Calculated properties

According to PBEsol, V3Ru (space group Immm) (on the lattice of Nb3Ru) has a DOS near EF (about ±0.2 eV) of 0.884 states/eV per atom and an average Fermi velocity of 3.202 10⁵ m/s. According to optB86b-vdW, CrRu2Pb (space group R-3m) has a DOS near EF (about ±0.4 eV) of 0.533 states/eV per atom and a maximum local spin moment of 2.426 μ_B. At the r2SCAN level, Ca5Zn3 (space group P4/mmm) shows an average Bader volume per Ca atom of 18.9 Å^3 and an average Bader volume per Zn atom of 45.3 Å^3. According to r²SCAN with HSE06 band edges, N on O's site in MgCdO2 (space group R3m) (site 3a at 0 0 0.89, in the growth that favours it most) has a formation energy (charge +1, Fermi level at VBM) of 2.50 eV, a formation energy (charge 0, Fermi level at VBM) of 3.41 eV and a formation energy (charge -1, Fermi level at VBM) of 5.39 eV. According to r2SCAN, Cr2ScAgO8 (space group I-4m2) (at 300 K) has a κL of 1.7 W/(m K), an isotopically pure lattice thermal conductivity of 1.7 W/(m K), a lattice thermal conductivity at a grain size of 100 nm of 1.6 W/(m K), a thermal diffusivity due to phonons of 0.66 mm²/s, a constant-volume heat capacity of 2.51 MJ/(m³ K) and an anharmonic phonon line width in % of frequency (heat-capacity-weighted average) of 8.0. At the r2SCAN level, Bi2DyO4Cl (space group P4/mmm) shows a Bi-site Vzz of -25.7 ×10²¹ V/m², a Bi-site field-gradient asymmetry parameter of 0.00, an abs(CQ) for Bi of 262 MHz, a highest NQR transition frequency for Bi of 43.7 MHz, an O-site Vzz of 6.54 ×10²¹ V/m² and an O-site field-gradient asymmetry parameter of 0.95. According to r2SCAN, SnAuPdMg (space group F-43m) has a colour parameter L* of 82, an a* (CIELAB colour) of -1, a CIELAB b* of -2 and a chroma C* of 2. According to r2SCAN, ZnPd4 (space group R-3m) has a logarithmic volume derivative of the magnetic moment of 0.41 and an inverse volume compressibility of 170 GPa. According to r2SCAN, Ca2Co2RhIr2B4 (space group Fmmm) has a σ_abs/V for a small spherical nanoparticle in water at λ = 400–700 nm of 18 μm²/μm³ and a σ_abs/V for a small spherical nanoparticle in water at λ = 700–1350 nm of 6.0 μm²/μm³. At the r2SCAN level, the Li 1s core level of beta-lithium orthotantalate (space group C2/c) (reference: lithium, in space group 229) shows an electron binding energy with the valence band edge Ev taken as zero of 52.63 eV, a core-level shift of -2.07 eV, a core-level shift in the initial-state approximation of -4.50 eV and a screening contribution to ΔEB of 2.43 eV. According to r²SCAN+U shifted to the HSE06 gap, MnNa2Cl4 (space group Pbam) has an optical absorption edge at 1 μm⁻¹ (direct transitions only) of 5.88 eV, a calculated onset energy in excess of the band gap Eg of 0.69 eV, an optical absorption edge at 10 μm⁻¹ (direct transitions only) of 6.69 eV, an α at 589 nm (direct transitions only) of 0.00 per μm and a η_max of an ideal 0.5 μm thick solar cell (direct transitions only) of 0.0 %. According to SevenNet-l3i5 (machine-learned potential), CrKCs2BrCl5 (space group I4mm) has an elastic tensor component C44 of 4.33 GPa, a Poisson's ratio (Voigt–Reuss–Hill average) of 0.300, an aggregate compressional wave velocity VP of 2.881 km/s, a transverse elastic wave velocity in the polycrystal of 1.540 km/s and a Debye temperature derived from elastic moduli of 160.2 K. At the r2SCAN level, LaY3N4 (space group P2/c) shows an occupation n_5d per La atom of 1.5, a centroid of the occupied La 5d PDOS (E_VBM = 0) of -1.83 eV, an occupation n_4f per La atom of 0.2, a centroid of the occupied La 4f PDOS (E_VBM = 0) of -1.20 eV, an occupation n_4d per Y atom of 1.5 and a centroid of the occupied Y 4d PDOS (E_VBM = 0) of -1.77 eV. At the PBEsol level, NiB (space group I41/amd) shows a phonon contribution to the basal-plane electrical resistivity at 300 K of 27.49 uOhm cm, an e-ph resistivity at 300 K (I ∥ c) of 41.94 uOhm cm, a λ of 0.473 and a mean free path of electrons at 300 K of 3.865 nm. As measured, NiB (Cmcm) has a resistivity of 50 μΩ cm (295 K). At the HSE06 with spin-orbit coupling level, AgIn5S8 (space group F-43m) shows an Eg,dir − Eg (HSE06+SOC) of 0.05 eV and a SOC-induced band gap narrowing (HSE06) of 0.01 eV. At the EV93 level, HfTaNbC3 (space group P3m1) shows a DOS near EF (about ±0.2 eV) of 0.279 states/eV per atom.